Task: estimate the r2SCAN result for SrB6 (#221).
Answer: shear modulus G 120 GPa and tensile modulus 285 GPa

Task: estimate the r2SCAN+rVV10 result for MgAs2 (I4122).
Answer: shear modulus G 20 GPa and tensile modulus 52 GPa

Task: estimate the r2SCAN result for BiCu2O2(AsO4) (#62).
Answer: shear modulus G 35.7 GPa, tensile modulus 93.1 GPa, Poisson ratio 0.30, mass density 6.78 g/cm3, inverse volume compressibility 72.9 GPa and universal anisotropy index A^U 1.6

Task: estimate the r2SCAN result for Y3ScRh4 (#123).
Answer: shear modulus G 40.0 GPa, tensile modulus 108 GPa, Poisson ratio 0.35, mass density 7.87 g/cm3, inverse volume compressibility 123 GPa and universal anisotropy index A^U 0.07

Task: estimate the r2SCAN result for Ca4LaO5 (#87).
Answer: shear modulus G 74 GPa and tensile modulus 183 GPa

Task: estimate the r2SCAN result for Ti5MoC6 (#12).
Answer: shear modulus G 207 GPa, tensile modulus 498 GPa, Poisson ratio 0.20, mass density 5.57 g/cm3, inverse volume compressibility 281 GPa and universal anisotropy index A^U 0.02

Q: What does r2SCAN+rVV10 give for MgSb (#61)?
A: The shear modulus G is 20.0 GPa, the tensile modulus is 51.8 GPa, the Poisson ratio is 0.30, the mass density is 4.29 g/cm3, the inverse volume compressibility is 41.7 GPa and the universal anisotropy index A^U is 1.1.

Q: What does r2SCAN give for Nb2MoB2 (P4/mbm)?
A: The shear modulus G is 197 GPa and the tensile modulus is 476 GPa.

Q: What does r2SCAN give for Zr4PtGa (#124)?
A: The shear modulus G is 31 GPa and the tensile modulus is 85 GPa.

Task: estimate the r2SCAN+rVV10 result for La6Ir2Te3Se (#12).
Answer: shear modulus G 28.4 GPa, tensile modulus 74.2 GPa, Poisson ratio 0.31, mass density 7.57 g/cm3, inverse volume compressibility 63.5 GPa and universal anisotropy index A^U 0.30

Task: estimate the r2SCAN+rVV10 result for HgZnSeS (#160).
Answer: shear modulus G 19.7 GPa, tensile modulus 53.6 GPa, Poisson ratio 0.36, mass density 6.55 g/cm3, inverse volume compressibility 64.4 GPa and universal anisotropy index A^U 1.1

Task: estimate the r2SCAN result for Hf3Sn2O8 (Pc).
Answer: shear modulus G 42 GPa and tensile modulus 100 GPa

Task: estimate the r2SCAN result for La3Mg7Rh4 (#12).
Answer: shear modulus G 23.3 GPa, tensile modulus 62.5 GPa, Poisson ratio 0.34, mass density 5.46 g/cm3, inverse volume compressibility 65.8 GPa and universal anisotropy index A^U 0.90

Task: estimate the r2SCAN+rVV10 result for V2MoTe6 (C2/m).
Answer: shear modulus G 21.4 GPa, tensile modulus 52.9 GPa, Poisson ratio 0.24, mass density 6.92 g/cm3, inverse volume compressibility 31.9 GPa and universal anisotropy index A^U 1.6

Q: What does r2SCAN give for ErMn6Sn6 (#191)?
A: The shear modulus G is 49.9 GPa, the tensile modulus is 119 GPa, the Poisson ratio is 0.19, the mass density is 8.06 g/cm3, the inverse volume compressibility is 63.9 GPa and the universal anisotropy index A^U is 0.11.

Q: What does r2SCAN give for Pr6Ni2N (#12)?
A: The shear modulus G is 19 GPa and the tensile modulus is 50 GPa.

Task: estimate the r2SCAN result for CaPt4Au (F-43m).
Answer: shear modulus G 59.1 GPa, tensile modulus 159 GPa, Poisson ratio 0.34, mass density 15.8 g/cm3, inverse volume compressibility 168 GPa and universal anisotropy index A^U 0.46

Task: estimate the r2SCAN result for YMg3Ag2 (#191).
Answer: shear modulus G 29.3 GPa, tensile modulus 75.4 GPa, Poisson ratio 0.29, mass density 4.83 g/cm3, inverse volume compressibility 57.9 GPa and universal anisotropy index A^U 0.17

Q: What does r2SCAN give for ScZrTiB6 (#187)?
A: The shear modulus G is 237 GPa and the tensile modulus is 530 GPa.

Measurements on Ge2TeSe (alloy, R3m) find a bulk modulus of 43 GPa (synchrotron powder XRD in a diamond anvil cell).
Q: What does r2SCAN give for Ge2TeSe (R-3m)?
A: The shear modulus G is 46.7 GPa, the tensile modulus is 110 GPa, the Poisson ratio is 0.18, the mass density is 5.99 g/cm3, the inverse volume compressibility is 56.6 GPa and the universal anisotropy index A^U is 1.0.

Task: estimate the r2SCAN result for ScHfP2 (#141).
Answer: shear modulus G 84.2 GPa, tensile modulus 207 GPa, Poisson ratio 0.23, mass density 6.51 g/cm3, inverse volume compressibility 127 GPa and universal anisotropy index A^U 0.67

Task: estimate the r2SCAN result for Y6CTe3S2 (C2/m).
Answer: shear modulus G 51.5 GPa, tensile modulus 127 GPa, Poisson ratio 0.23, mass density 5.67 g/cm3, inverse volume compressibility 79.8 GPa and universal anisotropy index A^U 0.54

Task: estimate the r2SCAN+rVV10 result for Y8Ge3AsTe4 (#166).
Answer: shear modulus G 46.3 GPa, tensile modulus 114 GPa, Poisson ratio 0.23, mass density 5.77 g/cm3, inverse volume compressibility 69.0 GPa and universal anisotropy index A^U 0.63

Q: What does r2SCAN give for Hg3UO6 (#148)?
A: The shear modulus G is 17 GPa and the tensile modulus is 45 GPa.